## MgZn₃S₄ in I4̄2m, tetragonal
DFT-HSE06 results
cell volume per atom: 20.6 Å³ per atom

## Fe₂CoNi₅ in Pmmm, orthorhombic, uniaxial strain ∥ [001]: +1.2%
PET-OMat-S (machine-learned potential) results
cell volume per atom: 11.0 Å³ per atom

## Ba₂SrSO₆ in Fm3̄m, cubic, under 4.5 GPa
DFT (LDA) results
cell volume per atom: 12.8 Å³ per atom

## ScOI in C2/m, monoclinic
r2SCAN+rVV10 results
cell volume per atom: 22.3 Å³ per atom

## UPt₂Si₂ in C2/m, monoclinic
DFT-r2SCAN results
cell volume per atom: 17.4 Å³ per atom
experiment: UPt2Si2 (P4/nmm): volume 17.07 Å³/atom (diffraction)

## Co₃Ge₂ in R3̄m, rhombohedral
r2SCAN+rVV10 results
cell volume per atom: 12.8 Å³ per atom

## C₁₆H₈F₆ in C2/c, monoclinic
r2SCAN+rVV10 results
cell volume per atom: 10.2 Å³ per atom

## SnGe in P21/m
DFT-r2SCAN results
cell volume per atom: 28.7 Å³ per atom

## Tl₂NpPuSe₄ in P2/m, monoclinic
r2SCAN+rVV10 results
cell volume per atom: 30.0 Å³ per atom

## BaHf(BO₃)₂ in R3̄c, rhombohedral
PBE0 results
cell volume per atom: 13.1 Å³ per atom
experiment: BaHf(BO3)2 (R3c): volume 13.00 Å³/atom (295 K, diffraction)

## Rb₂ZnSe₂ in Ibam, orthorhombic
r2SCAN+rVV10 results
cell volume per atom: 31.5 Å³ per atom

## LiH3As2O7 in C2/m
DFT-r2SCAN results
cell volume per atom: 10.3 Å³ per atom

## Mn2B in I4/mcm
MACE-MPA-0 (machine-learned potential) results
cell volume per atom: 8.9 Å³ per atom
experiment: volume 9.29 Å³/atom (diffraction)

## Cr₃Au₇ in C2/m, monoclinic
MACE-MPA-0 (machine-learned potential) results
remark: not the ground state
cell volume per atom: 17.5 Å³ per atom

## Ca3InSn2 in P4/mmm
DFT-r2SCAN results
cell volume per atom: 28.4 Å³ per atom

## Ca2AsAt in R-3m
r2SCAN+rVV10 results
cell volume per atom: 31.6 Å³ per atom

## Ag₂Sb₃S₆ in C2/m, monoclinic
DFT-r2SCAN results
cell volume per atom: 22.5 Å³ per atom

## YIn₂AlSe₆ in C2/c, monoclinic
r2SCAN+rVV10 results
cell volume per atom: 27.9 Å³ per atom

## CsSi in C2/c
r2SCAN+rVV10 results
cell volume per atom: 38.3 Å³ per atom
experiment: CsSi (P-43n): volume 38.53 Å³/atom (293 K, diffraction)

## KV2O4(SeO3) in Pnma
r2SCAN+U results
cell volume per atom: 15.6 Å³ per atom

## Ca₃Zn₂P₄ in C2/m, monoclinic
DFT-r2SCAN results
cell volume per atom: 20.3 Å³ per atom

## TiMn in Pm3̄m, cubic
DFT-r2SCAN results
cell volume per atom: 13.9 Å³ per atom

## fcc Cs
vdW-DF2 results
cell volume per atom: 108.4 Å³ per atom
experiment: Cs (Im-3m): volume 111.66 Å³/atom (78 K, diffraction)

## AgB in R3̄m, rhombohedral
BEEF-vdW results
cell volume per atom: 12.8 Å³ per atom

## Ga₂AlAsTe₃ in Cm, monoclinic
r2SCAN+rVV10 results
cell volume per atom: 28.4 Å³ per atom

## Rb₃La₂PuSe₆ in C2/m, monoclinic
r2SCAN+rVV10 results
cell volume per atom: 33.0 Å³ per atom

## HfTaFe₂ in Fm3̄m, cubic
DFT-r2SCAN results
cell volume per atom: 14.9 Å³ per atom

## GePb₂C₂Sn in P3m1, trigonal
DFT (LDA) results
cell volume per atom: 20.2 Å³ per atom

## alpha-BiB₃O₆ in C2, monoclinic
revPBE+D3 results
cell volume per atom: 11.2 Å³ per atom
experiment: volume 11.13 Å³/atom (diffraction)

## Ca₅Si₂Bi in I4/mcm, tetragonal
DFT-r2SCAN results
cell volume per atom: 28.4 Å³ per atom

## Ti₄Nb₄Mo₄CoCu₃ in P4̄3m, cubic
DFT-r2SCAN results
cell volume per atom: 15.4 Å³ per atom

## CsMgBr₃ in P6₃/mmc, hexagonal
PET-OMat-S (machine-learned potential) results
cell volume per atom: 35.1 Å³ per atom